Compound  Space group  Method  Remark  ΔH_f [eV atom⁻¹]  observed
AlInSbBi  Pmm2, no. 25  PET-OMAD-S+D3(BJ) (machine-learned potential)  -  0.09  -
Hf2RuPd  Fm-3m, no. 225  RPA@r²SCAN  -  -0.65  -
KAuCl4  P21/c, no. 14  GGA-PBEsol  -  -0.98  formation enthalpy = -609 kJ/mol (isoperibol solution calorimetry)
Si2CGe  C2/m, no. 12  BLYP  doubtful: a label or description may not fit the structure that was computed  1.08  -
Fe3Co3Ga2  Pmmm, no. 47  r²SCAN  -  -0.16  -
Zr3RhAl3Si2  P-62m, no. 189  r²SCAN  -  -0.84  -
Mn2MoSe4  P1, no. 1  r²SCAN  -  -0.62  -
Ti3In  I4/mmm, no. 139  r²SCAN+rVV10  doubtful: it includes the strain energy of another functional's geometry  -0.20  -
Ga3Se4  Pnma, no. 62  r²SCAN+rVV10  -  -0.67  -
ScNiGa  Imma, no. 74  GGA-PBEsol  -  -0.65  -
Cd15Zn16AlPTe31  Cm, no. 8  HSEsol  -  -0.54  -
Hf2Zr2S7Te  Cm  r²SCAN+D3(BJ)  -  -1.76  -